Simulation summary

1. tetragonal Fe2B (I4/mcm): r2SCAN meta-GGA cell volume per atom 9.1 A^3/atom; vs measured: volume = 9.24 Å³/atom (diffraction)
2. hexagonal Ca2 Ru1 Sn3 (P63/mmc, #194): r2SCAN meta-GGA (remark: metallic, and in good metals electrons carry most of the heat) B/G ratio 1.71, longitudinal wave velocity 4.55 km s⁻¹, transverse speed of sound 2.61 km s⁻¹, Debye sound velocity v_D 2.90 km s⁻¹, Debye temperature (Θ_D) 302 K, κ_min 0.67 W/(m·K)
3. monoclinic Au1 O6 Pd1 Te1 (C2/c, #15), at 600 K: r2SCAN meta-GGA median group velocity of heat-carrying phonons along the direction of highest thermal conductivity 1.9 km s⁻¹, median lifetime of phonons carrying heat along the best-conducting direction 10 ps
4. tetragonal As4 Cu1 La2 Pd3 (P-4m2, #115): r2SCAN meta-GGA R(450 nm) 47 %, R(550 nm) 46 %, R(633 nm) 42 %, R(650 nm) 41 %